{"formula": "CsCoCl4", "sg": "No. 2", "xc": "r²SCAN+rVV10", "theoretical lowest direct bandgap [eV]": 1.74}
{"formula": "ScInN2", "sg": "No. 160", "xc": "PBEsol", "lowest optical phonon frequency at Γ (imaginary shown as negative) [1/cm]": 106.4, "average high-frequency dielectric constant": 7.104, "polarization-averaged long-wavelength refractive index": 2.665}
{"formula": "sodium antimony hexafluoride", "sg": "No. 225", "case": "+3% strain applied along the [111] axis", "xc": "r²SCAN", "theoretical energy band gap [eV]": 6.10}
{"formula": "rubidium tetrabromoaurate(III)", "sg": "No. 15", "xc": "PBE", "average volume per atom [A^3/atom]": 37.7, "observed": "RbAuBr4 (P21/c): volume = 33.87 Å³/atom (diffraction)"}
{"formula": "In2BPSb2", "sg": "No. 119", "xc": "PBEsol", "incompressibility [GPa]": 64}
{"formula": "Ti2AlN MAX phase", "case": "(0001)-plane biaxial strain: -1%", "xc": "PBEsol", "out-of-plane strain ε⊥ for the (0001) orientation [%]": 0.627}
{"formula": "Cs2FCl", "sg": "R-3m", "xc": "PET-MAD-S 1.6 (machine-learned potential)", "lowest optical phonon frequency at Γ (imaginary shown as negative) [1/cm]": 51.30}
{"formula": "double perovskite Ba2MgWO6", "sg": "Fm-3m", "case": "at 10 GPa", "xc": "HSE06@PBE", "theoretical smallest direct gap [eV]": 4.854}
{"formula": "RuMo", "sg": "No. 166", "case": "same cell size and shape as RuRh", "xc": "PBEsol", "mean nearest-neighbour (NN) spacing [Å]": 2.660, "avg. NN distance at the Mo site (12 neighbors) [Å]": 2.667}
{"formula": "GaBPSb", "sg": "No. 156", "xc": "r²SCAN", "average volume per atom [A^3/atom]": 19.2}
{"formula": "MgAg2Al", "sg": "Fm-3m", "xc": "PBEsol", "density [g/cm3]": 6.693, "mean nearest-neighbour (NN) spacing [Å]": 2.781, "lattice constant a [Å]": 6.423, "avg. NN distance at the Mg site (8 neighbors) [Å]": 2.781}
{"formula": "Cs2Li2Ge", "sg": "P-3m1", "xc": "r²SCAN", "density [g/cm3]": 2.66, "energy above the convex hull of competing phases [meV per atom]": 91, "energy of cohesion [eV atom⁻¹]": 1.83, "total DOS at the Fermi energy [per eV per atom]": 0.55}